DFT results

crystal & space group & case & functional & remark & result & experiment \\
\hline
Y$_3$Pt$_5$Cu$_2$ & P4/mbm & - & r²SCAN & - & mean Bader charge (Y) 1.81 e; mean Bader charge (Pt) -1.09 e; mean Bader charge (Cu) 0.02 e & - \\
Co$_9$Ga$_8$Sb$_2$ & I4/mmm & (001) facet & r²SCAN & - & work function 4.38 eV & - \\
C$_4$H$_{13}$NO$_6$P$_2$Zn & P-1 & - & HSE06 & - & theoretical least direct gap 7.08 eV; theoretical band gap with spin-orbit coupling 6.91 eV & - \\
Ca$_2$Ni$_2$GeSi & P4mm & - & r²SCAN & - & shear modulus 40.5 GPa; Young's modulus 101 GPa; Poisson ratio 0.25; density 4.41 g/cm³; hydrostatic bulk modulus 66.0 GPa; universal anisotropy index 0.36 & - \\
Zn2CdHgS3Se & Amm2 & +1.5% biaxial strain in the (100) plane & ωB97X & - & volume 23.8 Å³ per atom & - \\
Sc2AuGa3 & P3m1 & - & MACE-MPA-0 (machine-learned potential) & - & bulk modulus 81 GPa & - \\
PdSnSe$_4$ & C2/m & - & HSE06 & - & theoretical least direct gap 0.91 eV; theoretical band gap with spin-orbit coupling 0.32 eV; theoretical least direct gap with spin-orbit coupling 0.84 eV & - \\
InSn$_2$ & C2/m & - & r²SCAN & - & resistivity times mean free path along worst axis 8.79 ×10⁻¹⁶ Ω m² & - \\
CaSn$_2$Te$_3$ & P-3m1 & +2% biaxial strain in the (0001) plane & GLLB-SC & - & hole mass (harmonic mean over directions) 0.183 m_e & - \\
BiO(NO$_3$) & Aem2 & - & r²SCAN+rVV10 shifted to the HSE06 gap & - & refractive index at long wavelengths 2.05; electronic permittivity 4.19; refractive index at 589 nm 2.11; birefringence at long wavelengths 0.137; birefringence at 589 nm 0.155; Abbe number 24 & - \\
ZrSe$_3$ & Cmcm & - & r²SCAN + spin-orbit coupling & The undoped crystal's own electrons and holes change the coefficient by 10 μV/K or more up to 10¹⁹ per cm³ at 600 K and up to 10²⁰ at 900 K, and the second set's often at heavier doping and lower temperature too. Those values, of which some even have their sign reversed, hang on the gap, and on giving electrons and holes the same relaxation time. r2SCAN usually makes a gap too narrow & undoped Seebeck coefficient (a, 300 K) -886 μV/K; undoped Seebeck coefficient (a, 600 K) -569 μV/K; undoped Seebeck coefficient (a, 900 K) -448 μV/K; undoped Seebeck coefficient (b, 300 K) -458 μV/K; undoped Seebeck coefficient (b, 600 K) -64 μV/K & - \\
Ag$_2$Si$_2$O$_5$ & Pbcn & electrons in the conduction band & HSE06 + spin-orbit coupling & - & highest power factor over relaxation time (300 K) 3.2 ×10¹⁰ W/(m K² s); highest power factor over relaxation time (600 K) 8.5 ×10¹⁰ W/(m K² s); highest power factor over relaxation time (900 K) 15 ×10¹⁰ W/(m K² s) & - \\
SrCa$_4$Ga$_2$ & P2$_1$/m & - & r²SCAN & - & states at the Fermi level 0.48 per eV per atom & - \\
monoclinic HfO$_2$ & - & N$_\text{O}$-H$_\text{i}$ & PBE0 & the host may rearrange around N_O–H_i(+5); N_O–H_i(+5) may not be converged & transition level above valence band (+5/+2) 1.36 eV & - \\
Ba6Sc2Al4O15 & P2/c & Si on Al's site, site 4g at 0.22 0.26 0.77, in the growth that favours it most & r²SCAN with HSE06 band edges & - & formation energy with Fermi level in mid gap -0.74 eV & - \\
HfTaB4 & Cmcm & - & r²SCAN & - & density 11.78 g/cm³; energy above competing phases 21 meV/atom; cohesive energy 7.40 eV/atom; states at Fermi level 0.21 per eV per atom & - \\
Hf$_5$Ge$_3$ & P6$_3$/mcm & - & r²SCAN, for its lowest face & - & surface energy 1.88 J/m²; work function 3.96 eV & - \\
IrSe$_2$F & R3m & at 300 K & r²SCAN+rVV10 & - & lattice thermal conductivity within one 100 nm grain (a) 7.9 W/(m K); lattice thermal conductivity within one 100 nm grain (b) 7.9 W/(m K); lattice thermal conductivity within one 100 nm grain (c) 0.53 W/(m K) & - \\
Ce3Pt3Bi4 & I-43d & - & r²SCAN+rVV10 & - & mean Bader charge (Ce) 1.55 e; mean Bader charge (Pt) -1.28 e; mean Bader charge (Bi) -0.20 e & - \\
cubic GdAlO$_3$ & - & - & HSE06 & - & theoretical least direct gap 4.52 eV & GdAlO3 (Pnma): optical gap 7.08 eV (host exciton energy) \\
Ge2SeTe & - & sheet, two layers, parallel, Se over a deeper Ge & rev-vdW-DF2 & - & binding energy of the two layers 0.419 J/m² & - \\
Cu$_3$ZnCr$_8$Se$_{16}$ & R3m & at 600 K & r²SCAN & - & cubic forces at classical thermal displacements percent of harmonic 27; four phonon percent of heat carrying phonons scattering 12; tunnelling percent of conductivity 7 & - \\
Ag$_3$FeO$_4$ & I-42m & - & r²SCAN+U & - & wavelength (dip in reflectance) 620 nm; reflectance (dip in reflectance) 3 % & - \\
kesterite Cu₂ZnGeS₄ & I4̄, no. 82 & Al(Ge), at the chemical potential limit most favorable to the defect & r²SCAN with HSE06 band edges & - & formation energy with Fermi level in mid gap 0.08 eV & - \\